Calculated properties

When body-centered cubic Mo is calculated with rev-vdW-DF2, the computed band gap is 0.00 eV. In the lab, it shows a band gap of 0 eV (a metal, no gap).

We ran DFT-PBEsol on TiSiO4 [P-42_1m] and found that its hole mass (harmonic mean over directions) is 1.911 m_e.

When CsLiAuSCl [Pnma] is calculated with DFT-HSE06, the computed band gap is 3.39 eV.

We ran DFT-PBEsol on α-Al (+1.5% equibiaxial strain in (001)) and found that its density of states within about 0.2 eV of the Fermi level is 0.393 states/eV per atom, its mean Fermi velocity is 14.93 10⁵ m/s, its Drude plasma energy (mean over directions) is 12.45 eV, its Drude plasma energy (in the basal plane) is 12.54 eV, its Drude plasma energy (along c) is 12.28 eV and its resistivity times mean free path, ρλ (mean over directions) is 5.059 10⁻¹⁶ Ω m². Measurements on unstrained Al (Fm-3m) find a plasma energy of 15.2 eV (from fit of measured dielectric function to free-electron model, optical), a plasma energy of 15.3 eV (Drude fit to optical data) and a product of resistivity and mean free path of 7.6 10⁻¹⁶ Ω m² (single crystal, by Fuchs' model, residual resistivity against thickness). Measurements on unstrained Al (fcc, Fm-3m) find a plasma energy of 14.75 eV (optical).